First-principles data

Experimentally, CrS (P63/mmc) has a volume of 14.81 Å³/atom (diffraction).
Q: What does r2SCAN meta-GGA give for CrS (space group F-43m)?
A: The mean atomic volume is 20.9 Å3/atom.